crystal & space group & system & functional & remark & result & measured \\
\hline
Ca$_2$InMoO$_6$ & C2/m & - & DFT-HSE06 & - & computed band gap 1.65 eV & - \\
BaSrNCl & R-3m & - & r2SCAN+rVV10 shifted to the HSE06 gap & - & refractive index at long wavelengths 2.13; electronic permittivity 4.54; refractive index at 589 nm 2.27; birefringence at long wavelengths 0.014; birefringence at 589 nm 0.016; onset of direct absorption at 1 per μm 2.51 eV & - \\
W$_3$Se$_6$S$_4$ & C2 & - & DFT-HSE06 & - & computed band gap 2.02 eV & - \\
La$_3$As$_2$S & Immm & - & r2SCAN+rVV10 & - & states at the Fermi level per eV per atom of its element (La 5d) 0.44; states at the Fermi level per eV per atom of its element (La 4f) 0.073; states at the Fermi level per eV per atom of its element (As 4s) 0.001; states at the Fermi level per eV per atom of its element (As 4p) 0.076; states at the Fermi level per eV per atom of its element (S 3p) 0.038 & - \\
silicon ditelluride (SiTe$_2$) & I$\bar{4}$2d & - & r2SCAN and r2SCAN+rVV10 & - & electronic permittivity 8.14; ionic permittivity 1.84; refractive index 2.85; birefringence 0.024; reflectance below the gap 0.231; electronic polarisability 16.7 Å³ per formula unit & - \\
KSnSb & P63mc & - & r2SCAN+rVV10 and r2SCAN & signs depend on the cell's orientation & piezoelectric strain coefficient (d15) -3.9 pC/N; piezoelectric strain coefficient (d31) -3.4 pC/N; piezoelectric strain coefficient (d33) 4.5 pC/N & - \\
cubic BaSnO3 & Pm-3m & - & DD-r2SCANH with spin-orbit coupling & - & computed band gap 3.56 eV & band gap 3.17 eV (cubic perovskite, single crystal, 5 K, optical absorption) \\
Y3Mg2Au3Cd & Amm2 & - & DFT-r2SCAN & - & permittivity at 633 nm (ε1) -5.7; permittivity at 633 nm (ε2) 21 & - \\
O3-NaTiS2 & R-3m & (11-20) surface, 13.9 Å film & DFT-r2SCAN & - & density of states within about 0.2 eV of the Fermi level 0.428 states/eV per atom & - \\
Sr$_2$HoNbO$_6$ & P2$_1$/c & - & GW (G0W0@r2SCAN) & 4f levels left out & computed band gap 5.43 eV & - \\
Sc$_4$TiN$_4$(110) surface & I4/m & terminated by Ti over ScN and, on the other side, terminated by ScN over N & DFT-r2SCAN & - & mean surface energy 2.17 J/m²; mean tensile surface stress averaged over directions 0.2 N/m & - \\
NbAgAu & P4/nmm & - & DFT-r2SCAN & - & electrons per atom (filled shells, Nb 4d) 4.3; band centre from the Fermi level (filled shells, Nb 4d) -2.02 eV; electrons per atom (filled shells, Ag 4d) 9.9; band centre from the Fermi level (filled shells, Ag 4d) -4.59 eV; electrons per atom (filled shells, Au 5d) 9.6; band centre from the Fermi level (filled shells, Au 5d) -4.94 eV & - \\
HfTiS4 & C2/m & - & r2SCAN+SOC & The undoped crystal's own electrons and holes change the coefficient by 10 μV/K or more up to 10¹⁸ per cm³ at 600 K and up to 10¹⁹ at 900 K, and the second set's often at heavier doping and lower temperature too. Those values hang on the gap, and on giving electrons and holes the same relaxation time. r2SCAN usually makes a gap too narrow. HSE06 gives these bands a gap of 1.09 eV & undoped conductivity over relaxation time (300 K) 0.00010 ×10¹⁸ per Ω m s; undoped conductivity over relaxation time (600 K) 0.067 ×10¹⁸ per Ω m s; undoped conductivity over relaxation time (900 K) 0.75 ×10¹⁸ per Ω m s & - \\
zinc blende gallium(III) phosphide & - & Si on the Ga site & r2SCAN with HSE06 band edges & - & unpaired electrons (charge +1) 0.00; unpaired electrons (charge 0) 1 & - \\
ScMgCF & P63mc & (10-11) surface & DFT-r2SCAN & may be polar & surface energy 1.47 J/m2 & - \\
rock salt ytterbium monotelluride & - & - & DFT-PBE & - & TO phonon at Γ 111 cm⁻¹ & zone-centre TO phonon 98 cm⁻¹ (IR) \\
Ag$_5$Zn$_2$Ga$_4$(110) surface & C2/m & 9.0 Å slab & DFT (LDA) & - & work function 4.32 eV & - \\
TiV$_2$O$_4$ & Fd$\bar{3}$m & - & r2SCAN+U & - & distance to the next valence band of its spin 0.00 eV & - \\
Tl$_5$I$_5$Br & C2/m & - & r2SCAN+rVV10 & - & states at the Fermi level per eV per atom of its element (Tl 6s) 0.25; states at the Fermi level per eV per atom of its element (Tl 6p) 0.039; states at the Fermi level per eV per atom of its element (I 5p) 0.47; states at the Fermi level per eV per atom of its element (Br 4p) 0.18 & - \\
Ti3Mn2FeN & Fd-3m & - & DFT-PBEsol & - & bulk modulus 225 GPa & - \\
GaN with a La$_{0.8}$Sc$_{0.2}$O$_{1.09}$N$_{0.27}$ overlayer & - & - & DFT-r2SCAN & a learned potential made the glass & insulator density 5.633 g/cm³; insulator's optical permittivity 4.678 & - \\
CaZr$_2$Zn$_6$ & P6/mmm & neutral vacant Zr site, supercell of 27 atoms & vdW-DF3-opt2 & - & density of states within about 0.4 eV of the Fermi level 0.714 states/eV per atom & - \\
ZrTi$_2$MoN$_2$ & P2/m & neutral Ti on the Mo site, 24-atom supercell, referenced to the pure elements & MACE-MPA-0 (machine-learned potential) & - & formation energy -1.12 eV & - \\
Mg$_2$AlTaN$_4$ & Pmn2$_1$ & - & DFT-r2SCAN & - & shear modulus 72 GPa; Young's modulus 187 GPa & - \\
InSe(0001) [P$\bar{6}$m2]/rock-salt LiI(100) & - & - & r2SCAN+rVV10 with HSE06 band edges & - & valence offset (film less substrate) 0.555 eV; conduction offset (film less substrate) -3.31 eV & - \\
Na$_5$VCl$_8$ & Cmmm & - & r2SCAN+U+rVV10 & - & effective density of valence states at 300 K 3.2e+20 per cm³; distance to the next valence band of its spin 0.00 eV; distance to the valence top of the other spin 0.83 eV & - \\
orthorhombic AlGaN$_2$(110) [wurtzite (10-10)]/monoclinic Ba$_2$Bi$_2$O$_5$(100) & - & - & r2SCAN+rVV10 & - & work of separation 1.27 J/m²; shortest distance across 1.86 Å; interface dipole 1.52 eV & - \\
SrLaGe$_2$ & Pmc2$_1$ & - & DFT-r2SCAN & - & elastic constant (C44) 32.7 GPa; elastic constant (C55) 53.1 GPa; elastic constant (C66) 35.5 GPa & - \\
natrotantite (Na$_2$Ta$_4$O$_{11}$) & - & N on the O site, on the 18e position, fractional coordinates 0.75, 0, 0.25 & r2SCAN with HSE06 band edges & further charges may be stable & transition level above valence band (+3/+2) 1.20 eV; transition level below conduction band (+3/+2) 3.82 eV; transition level above valence band (+2/+1) 2.15 eV; transition level below conduction band (+2/+1) 2.87 eV; transition level above valence band (+1/-1) 2.16 eV; transition level below conduction band (+1/-1) 2.86 eV & - \\
Zn$_3$HgW$_2$O$_8$ & P1 & - & DFT-PBEsol & - & mean electronic relative permittivity 7.188; long-wavelength refractive index (mean over directions) 2.681 & - \\
Nb3Pd & Cmmm & - & DFT-r2SCAN & - & unscreened plasma energy of free electrons 6.01 eV; least unscreened plasma energy over polarisations 4.65 eV; lowest plasmon 11.98 eV; plasmonic quality −ε1/ε2 at 633 nm 0.45; sunlight absorbed by an opaque piece 32 %; daylight through a 10 nm film 18 % & - \\
Li$_3$Ru$_2$O$_6$ & C2/m & - & DFT-r2SCAN & - & energy above hull 60 meV/atom; cohesive energy 4.71 eV/atom; density 5.04 g/cm³ & - \\